DFT results

Formula; Space group; System; experiment; Method; Remark; V/N [Å^3/atom]
GdPd2Si2; I4/mmm; -3% uniaxial strain along [001]; -; HSE06; -; 17.1
Hf2Nb2Ge3; C2/m; -; -; PET-MAD-S 1.6 (machine-learned potential); -; 18.1
BaCd2O3; Immm; -; -; r2SCAN; -; 16.0
AgCNS; R3m; +1% uniaxial strain along [1-100]; unstrained AgCNS (C2/c): volume 17.71 Å³/atom (diffraction); r²SCAN+SOC; -; 22.7
InAsO4 (indium(III) arsenate); Cmcm; ISPIN = 1; -; r²SCAN+rVV10; -; 12.8
CaZn2AlGa; F222; -; -; PBEsol; -; 18.5
rock-salt GaTe; Fm-3m; -; GaTe (C2/m): volume 29.94 Å³/atom (diffraction); r2SCAN; -; 25.2
KTlCdSnTe4; I222; -; -; PBEsol; -; 32.0
TiV2Te6; C2/m; -; -; r²SCAN+rVV10; -; 26.3
Zr2AgB3; R-3m; -; -; r2SCAN; -; 12.7
Cs2K12Se7; P-6; -; -; r²SCAN+rVV10; -; 35.2
Li4H2O2BrCl; Pm; -; -; PBEsol; -; 11.8
MoP; P-6m2; -; volume 14.35 Å³/atom (diffraction); r2SCAN; -; 14.4
LaY2Au2Zn2Si4; Immm; -; -; r2SCAN; -; 19.7
Sn8GePb7; P-4; -; -; PET-OMat-S (machine-learned potential); -; 38.9
Y6Pt2Al; Immm; -; -; r2SCAN; -; 26.4
HfNiGe; P-6m2; -; -; r2SCAN; -; 15.2
Y2MnSe4; Fd-3m; -; -; r²SCAN+rVV10; -; 27.4
Cd(SH)2; P-1; -; -; r²SCAN+rVV10; -; 18.3
BaCaSnBiO6; F-43m; under an applied pressure of 9 GPa; -; LDA; -; 13.6
Cu7PtO6; C2/m; -; -; r²SCAN+U; -; 12.3
Rb3Zn7TlSn6Sb10; R3c; -; -; HSE06; -; 31.0
Ba2SrAl2SnO9; P-3m1; +2.25% (0001) biaxial strain; -; PBEsol; -; 12.6
NaMo6Cl13; P-1; -; -; r²SCAN+U+rVV10; -; 23.8
α-zirconium molybdate; -; -; ZrMo2O8 (C2/c): volume 13.00 Å³/atom (diffraction); r²SCAN+rVV10; -; 15.3
LaNiAl4; Pmma; -; -; r2SCAN; -; 18.3
Hf3GaC; Pm-3m; -; -; HSE06; -; 17.5
HgAsOSe; C2; -; -; r2SCAN; doubtful: it relaxed to a cell whose proportions differ from the given one's by over 8%; 23.3
BaRhGa6; P4/mmm; -; -; r2SCAN; -; 19.9
C12H18N2O4; P-1; -; -; r²SCAN+rVV10; -; 8.2
LiAcTh2N4; Cmcm; -; -; r2SCAN; -; 16.5
CuAuS; Cmcm; -; -; HSE06; -; 21.4